Computed values

Formula; Symmetry; System; Functional; Remark; Result; experiment
InP (indium(III) phosphide); -; -; AMSET without the carriers' screening of phonons (r2SCAN's bands fitted to HSE06's, with spin-orbit coupling); -; "AMSET-calculated hole mobility μh at 600 K 51 cm²/Vs; (S²σ)_max for hole doping (AMSET, T = 600 K) 40.0 μW/(cm K²); S (AMSET, p = 10¹⁹ cm⁻³, T = 600 K) 421 μV K⁻¹; figure of merit zT at 600 K and optimal hole doping, using an assumed value of κl 1.05; AMSET-calculated p-type mobility at 600 K along the axis with the second-highest mobility 51 cm²/Vs; inverse hole lifetime due to polar phonons in the impurity-free crystal at 600 K 57.5 per ps"; -
Ni₄VSi₃; Cmm2, No. 35; -; WC; doubtful: it includes the strain energy of another functional's geometry; formation enthalpy -0.38 eV atom⁻¹; -
SrCa₂In₂N₄; C2/m, No. 12; -; HSE06; -; "computed smallest valence-to-conduction band separation at the same k-point 1.22 eV; ρ 4.93 g/cm³"; -
In₂VBr₅; Fmm2, No. 42; -; r2SCAN+U+rVV10; -; "EFG Vzz (In) -1.07 ×10²¹ V/m²; asymmetry parameter of the electric field gradient at In 0.60; modulus of the indium nuclear quadrupole coupling e²Qq/h 20.0 MHz; highest pure quadrupole resonance frequency of indium 3.23 MHz; EFG Vzz (V) -10.1 ×10²¹ V/m²; asymmetry parameter of the electric field gradient at V 0.67"; -
ullmannite-type IrSbSe; -; positive charge carriers (holes); r2SCAN + spin-orbit coupling; -; "S (600 K, doping 1e+18 cm⁻³) 653 μV K⁻¹; S (600 K, doping 1e+19 cm⁻³) 456 μV K⁻¹; S (600 K, doping 1e+20 cm⁻³) 263 μV K⁻¹; S (600 K, doping 1e+21 cm⁻³) 106 μV K⁻¹"; -
Ba₂AgHfSe₅; Cmc2₁, No. 36; -; r2SCAN+rVV10; -; centre of gravity of the occupied Se 4p states with respect to the Fermi energy -2.15 eV; -
CoCrN₂; I-42d, No. 122; -; r2SCAN; -; "ρλ product along the least favorable axis 168 ×10⁻¹⁶ Ω m²; transport spin polarisation 1 %"; -
1T-palladium diselenide; P-3m1, No. 164; 5 GPa; PET-MAD-S 1.6 (machine-learned potential); -; frequency of the lowest Γ-point optical mode (negative values denote imaginary frequencies) 124.6 cm⁻¹; -
PbGe₂Cl₆; C2/m, No. 12; -; r2SCAN; -; formation enthalpy -1.01 eV atom⁻¹; -
M'-yttrium tantalate; -; -; PBEsol; -; formation enthalpy -3.36 eV atom⁻¹; formation enthalpy -2067 kJ/mol (M' monoclinic, powder, 298 K, oxide melt solution calorimetry with literature oxide enthalpies)
Sr₂RuN₃; C2/c, No. 15; -; r2SCAN; -; "EFG Vzz (Ru) 9.44 ×10²¹ V/m²; asymmetry parameter of the electric field gradient at Ru 0.70; modulus of the ruthenium nuclear quadrupole coupling e²Qq/h 105 MHz; highest pure quadrupole resonance frequency of ruthenium 29.2 MHz"; -
CaCu5-type YNi₅; -; -; r2SCAN; -; "Y root mean square displacement (1D RMSD) at 298 K 0.080 Å; Ni root mean square displacement (1D RMSD) at 298 K 0.073 Å"; -
Si₇C; Pm, No. 6; 2.5 GPa; Tersoff (force field); -; average volume per atom 16.6 A^3/atom; -
PtC₁₀N₂H₈Cl₄ ((2,2'-bipyridine)tetrachloroplatinum(IV)); P-1, No. 2; -; r2SCAN+rVV10 shifted to the HSE06 gap; -; "principal index of refraction at λ = 589 nm with vibration direction 48° from c 1.68; RI at 589 nm (vibration direction 25° from b) 1.91; principal index of refraction at λ = 589 nm with vibration direction 43° from c 2.12"; -
AlB2-type vanadium diboride; -; -; vdW-DF3-opt2; -; K0 291 GPa; bulk modulus 322 GPa
PbFCl-type barium fluoride bromide; -; -; Boltzmann equation in the hybrid HSE06; -; "ratio of coherences' conductivity κC to total lattice thermal conductivity at 300 K (Boltzmann equation, HSE06) 7.33 %; κph anisotropy ratio (max/min, 300 K, HSE06-BTE) 1.60; HSE06-BTE phonon thermal conductivity at 300 K, minimised over all directions 1.23 W/m·K; mean relative phonon linewidth at 300 K (BTE, HSE06) 3.60 %; average κL at 300 K (HSE06, BTE) 1.72 W/m·K; directionally averaged HSE06 κL at 300 K with 20 nm grains 1.13 W/m·K"; -